Simulation summary

- Li2NaAsO4 (Pmn2_1, #31): r2SCAN shifted to the HSE06 gap index of refraction for a-polarized light (589 nm) 1.62, refractive index nb at 589 nm 1.63, RI at 589 nm (along c) 1.63
- ZrNa2TeS2 (C2/m, #12): r2SCAN shifted to the HSE06 gap n(589 nm) at 18° from c 2.85, refractive index nb at 589 nm 3.12, real part of the refractive index at 589 nm with the electric field 38° off the a axis 3.20
- C2H2KN5O2 (P21/c): r2SCAN+rVV10 shifted to the HSE06 gap refractive index at 589 nm nearly parallel to a* 1.62, refractive index nb at 589 nm 1.67, n(589 nm) at 9° from c 1.83
- Na2PdN4O8 (Pna2_1, #33): r2SCAN shifted to the HSE06 gap index of refraction for a-polarized light (589 nm) 1.85, refractive index nb at 589 nm 1.84, RI at 589 nm (along c) 1.95
- CsTl2LaBr6 (R3): r2SCAN shifted to the HSE06 gap with spin–orbit coupling ordinary index no at 589 nm (E ⊥ c) 1.90, RI at 589 nm (along c) 1.87
- Cs2Mo2O5(HAsO4)2·H2O (P-1, #2): r2SCAN shifted to the HSE06 gap principal refractive index at 589 nm (7° from b) 1.75, n(589 nm) at 41° from c 1.82, real part of the refractive index at 589 nm with the electric field 29° off the a axis 1.86
- InPaV2O8 (I-4): r2SCAN shifted to the HSE06 gap ordinary index no at 589 nm (E ⊥ c) 2.69, RI at 589 nm (along c) 2.62
- Cd3Zn2TeSe4 (Imm2): r2SCAN+rVV10 shifted to the HSE06 gap index of refraction for a-polarized light (589 nm) 2.71, refractive index nb at 589 nm 2.87, RI at 589 nm (along c) 2.82
- Ag2Ba2TeSF2 (P4mm, #99): r2SCAN shifted to the HSE06 gap ordinary index no at 589 nm (E ⊥ c) 2.53, RI at 589 nm (along c) 2.44
- InSrSe2 (P1, #1): r2SCAN+rVV10 shifted to the HSE06 gap real part of the refractive index at 589 nm with the electric field 14° off the a axis 2.73, principal refractive index at 589 nm (22° from b) 2.76, n(589 nm) at 41° from c 3.01
- potassium hexaiodoplatinate (P4/mnc, #128): r2SCAN shifted to the HSE06 gap with spin–orbit coupling ordinary index no at 589 nm (E ⊥ c) 3.58, RI at 589 nm (along c) 2.99
- AgNaKF6 (C2, #5): r2SCAN shifted to the HSE06 gap n(589 nm) at 29° from c 1.66, refractive index nb at 589 nm 1.71, real part of the refractive index at 589 nm with the electric field 28° off the a axis 1.79
- monoclinic zinc tungstate: r2SCAN shifted to the HSE06 gap refractive index nb at 589 nm 2.20, n(589 nm) at 30° from c 2.30, real part of the refractive index at 589 nm with the electric field 31° off the a axis 2.35 [expt.: refractive index 2.19 (single crystal, at 633 nm)]
- rubidium chlorate (R3m, #160): r2SCAN shifted to the HSE06 gap ordinary index no at 589 nm (E ⊥ c) 1.68, RI at 589 nm (along c) 1.51 [expt.: refractive index 1.572 (powder, at 589 nm, in the basal plane, grain immersion in white light), refractive index 1.484 (powder, at 589 nm, along c, grain immersion in white light)]
- TiMnRbSe3 (P2_1/m, #11): r2SCAN+rVV10 shifted to the HSE06 gap refractive index approximately perpendicular to (001) at a wavelength of 589 nm 2.53, refractive index nb at 589 nm 3.32, real part of the refractive index at 589 nm with the electric field 7° off the a axis 3.70
- C21H24O11 (P1, #1): r2SCAN+rVV10 shifted to the HSE06 gap n(589 nm) at 30° from c 1.55, principal refractive index at 589 nm (26° from b) 1.65, real part of the refractive index at 589 nm with the electric field 45° off the a axis 1.75